| compound | space group | case | method | cell volume per atom [Å^3/atom] | lab value |
|---|---|---|---|---|---|
| tetragonal Sc₂MnGa₈ | #123 | - | r2SCAN | 16.7 | - |
| monoclinic Ca₂WMoO₆ | #12 | - | r2SCAN+U | 12.3 | - |
| monoclinic Ti₄Ta₂C₅ | #12 | - | r2SCAN | 11.4 | - |
| Ca3Pd2As3 | Cmcm | - | r2SCAN | 21.8 | - |
| monoclinic Te₄Sb₃AsBr₄ | #8 | - | SCAN+rVV10 | 32.7 | - |
| MoPt2-type VPt₂ | - | -1% biaxial strain in the (001) plane | PBEsol | 14.0 | unstrained VPt2 (Immm): volume 14.39 Å³/atom (diffraction) |
| orthorhombic Mo₄Co₂CuNi | #25 | 1 + 1 superlattice | PBEsol | 12.7 | - |
| tetragonal Zr₄TaN₄ | #87 | - | PBEsol | 12.7 | - |
| orthorhombic Pd₂Se₃ | #59 | - | optB86b-vdW | 23.7 | - |
| PbSnSSe | R3m | - | LDA | 25.1 | - |
| C11H12CuMoN2O9P2 | P-1 | - | r2SCAN+rVV10 | 10.0 | - |
| tetragonal Ta₃Pt₄C | #129 | - | r2SCAN | 14.9 | - |